* CdIn2UCl8 (#10): r2SCAN+U effective mass of electrons at an angle of 19° to [10−1] 40 m0
* substitutional Te impurity (As or P site) at the In0.5Ga0.5As/InP(001) interface, 1.43×10¹⁴ cm⁻²: DFT-HSE06 energy for P-site substitution in the InP interior with respect to the main interfacial site 0.12 eV, substitutional impurity energy on the phosphorus site in the second atomic plane of InP, referenced to the principal interface site 0.03 eV, impurity energy on the As sublattice in the first atomic plane of In0.5Ga0.5As, referenced to the principal interfacial site 0.00 eV, energy for As-site substitution in the In0.5Ga0.5As interior with respect to the main interfacial site -0.06 eV
* cubic HoMg(100)/orthorhombic AlGaN2(100) [wurtzite (11-20)]: r2SCAN+rVV10 (remark: this method failed a lab check: work of separation) interfacial work of separation 3.74 J m-2
* Bi2GeS (#122): DFT (LDA) (remark: doubtful: it relaxed to a cell whose proportions differ from the given one's by over 8%) lowest zone-center optical phonon frequency (negative if imaginary) -76.69 cm⁻¹
* rutile germania (#136), uniaxial strain ∥ [110]: -2%: DFT-r2SCAN V/N 9.2 Å³ per atom; vs expt.: unstrained GeO2 (P42/mnm): volume = 9.22 Å³/atom (diffraction)
* cubic CdS(110) on a cubic Sr3BiN(110) substrate: r2SCAN+rVV10 with HSE06 band edges valence band offset (CdS relative to Sr3BiN) -2.03 eV, conduction band offset (CdS relative to Sr3BiN) -0.64 eV
* CsInHfF6 (P312): DFT-r2SCAN effective mass of conduction electrons within the a–b plane 3.2 m0, electron mass parallel to the c-axis 0.60 m0
* Y4N2Te3 (#52): r2SCAN+SOC valence-band spin splitting 0.00 meV, spin-splitting coefficient αVB 0.00 eV Å, SOC-induced conduction-band spin splitting 0.00 meV, linear spin-splitting coefficient of the conduction band 0.00 eV Å
* Au3Zn2Al (Cmmm): DFT-r2SCAN Au-5d N(EF) per eV per Au atom 0.050, Zn-3d N(EF) per eV per Zn atom 0.004, Al-3p N(EF) per eV per Al atom 0.23
* amorphous 65TeO2–15Li2O–20ZnO (mol%): r2SCAN+rVV10 (remark: a learned potential made the glass) clamped-ion relative permittivity 3.96, static dielectric constant ε0 17.3
* cubic yttrium hydride oxide (#216): DFT-HSE06 calculated smallest direct gap 5.46 eV, calculated fundamental gap including spin–orbit effects 4.97 eV; vs expt.: YHO (fcc): optical gap = 3.6 eV (film, direct allowed transitions, approximate value)
* Li4NiN2 (Immm): DFT-PBEsol (remark: not the ground state; doubtful: two programs disagree under PBEsol) maximum local spin moment 0.977 Bohr magnetons
* HfVAt6 (#162): r2SCAN+rVV10 formation energy per atom -0.69 eV/atom
* Y2FeRh5B2 (#127): r2SCAN+SOC orbital magnetic moment of yttrium with spins along c -0.001 Bohr magnetons
* ruthenium monoboride (#187), silver-on-ruthenium substitution, 1/18 substitution: r2SCAN+rVV10 near-Fermi-level density of states (DOS, window half-width ≈ 0.4 eV) 0.327 states/eV per atom
* Ga0.75In0.25P–Ga0.375Al0.625As heterointerface grown on GaAs(001): HSE06+SOC conduction band offset (Ga0.375Al0.625As relative to Ga0.75In0.25P) 0.075 eV, valence band offset (Ga0.75In0.25P relative to Ga0.375Al0.625As) -0.038 eV, calculated energy gap of Ga0.75In0.25P 1.919 eV, calculated energy gap of Ga0.375Al0.625As 1.955 eV
* Ra3TiS5 (#140), at T = 300 K: r2SCAN+rVV10 frequency at 50% cumulative lattice thermal conductivity 30 cm⁻¹, frequency at 90% cumulative lattice thermal conductivity 138 cm⁻¹
* RbCoZnH6 (P312): DFT-r2SCAN splitting of the top two valence bands 0.00 eV
* Mg4B6O12Se (#217): DFT-r2SCAN energy above the ground-state hull 0.0 meV atom⁻¹, cohesive energy per atom 6.16 eV/atom, D_calc 3.12 g/cc
* CuNiTe4 (#12): DFT-r2SCAN density of states at the Fermi energy including spin-orbit interaction 0.46 per eV per atom
* Hf2VPtN (#123): DFT-r2SCAN real dielectric function ε1(633 nm) 6.6, imaginary part of the dielectric function at 633 nm 20
* AlB3N4 (#38): DFT-HSE06 electron effective mass 0.61 m0
* CoPd4Cu (#123): DFT-r2SCAN electronic DOS at the Fermi energy 0.76 per eV per atom
* CaBi2SnO6 (R3): DD-r2SCANH calculated direct gap Eg,dir 4.777 eV